Calculated properties

Q: What does r2SCAN give for rhombohedral Ba₄Nb₂WO₁₂ (space group R3m)?
A: The density is 6.78 g/cm³, the energy above competing phases is -2 meV/atom and the cohesive energy is 6.42 eV/atom.

Task: estimate the r2SCAN result for rhombohedral ordered Cs₀.₅K₀.₅NbO₃ (space group R3m).
Answer: density 5.33 g/cm³, energy above competing phases 114 meV/atom and cohesive energy 5.77 eV/atom

Q: What does r2SCAN give for tetragonal lithium hexafluorobismuthate (space group P4₂/m)?
A: The density is 4.21 g/cm³, the energy above competing phases is 44 meV/atom and the cohesive energy is 3.45 eV/atom.

Q: What does r2SCAN give for tetragonal TiNbSi (space group P4/nmm)?
A: The density is 5.93 g/cm³, the cohesive energy is 5.92 eV/atom and the states at Fermi level is 0.499 per eV per atom.

Task: estimate the r2SCAN result for cubic ordered Ba₀.₅Sr₀.₅TcO₃ (space group Fm3̄m).
Answer: density 6.71 g/cm³, energy above competing phases 11 meV/atom and cohesive energy 5.75 eV/atom

Q: What does r2SCAN+rVV10 give for Ti5Se3S7 (space group Cm)?
A: The density is 3.85 g/cm³.

Task: estimate the PBEsol result for HInO2 (space group Pmn21).
Answer: density 6.232 g/cm³, mean distance to the nearest neighbour 1.432 Å, lattice constant a 3.284 Å, lattice constant b 4.542 Å, lattice constant c 5.281 Å and mean distance from the In site to its 6 nearest neighbours 2.184 Å
As measured, it has a density of 6.25 g/cm³ (X-ray density) and a = 3.27, b = 4.56, c = 5.26 Å (diffraction, on the paper's own axes).

Task: estimate the r2SCAN result for Li10Zr6S17 (space group C2/m).
Answer: density 3.18 g/cm³, energy above competing phases 23 meV/atom and cohesive energy 4.75 eV/atom